Calculated properties

Q: What does r²SCAN give for SiO₂ [Ibam]?
A: The bulk modulus is 29 GPa.
In the lab, SiO2 (amorphous, fused silica) shows a bulk modulus of 36.6 GPa.

Q: What does r²SCAN give for monoclinic Li₂CO₃?
A: The bulk modulus is 60 GPa, the modulus of rigidity is 27 GPa and the Young's modulus E is 71 GPa.
When it is measured, the bulk modulus is 31.5 GPa (powder, high-pressure neutron diffraction).

Q: What does r²SCAN give for Ba₆Zn₇F₂₆ (barium zinc fluoride) [C2/m]?
A: The bulk modulus is 69 GPa.

Task: estimate the r²SCAN result for tetragonal Bi₄Ti₃O₁₂.
Answer: bulk modulus 140 GPa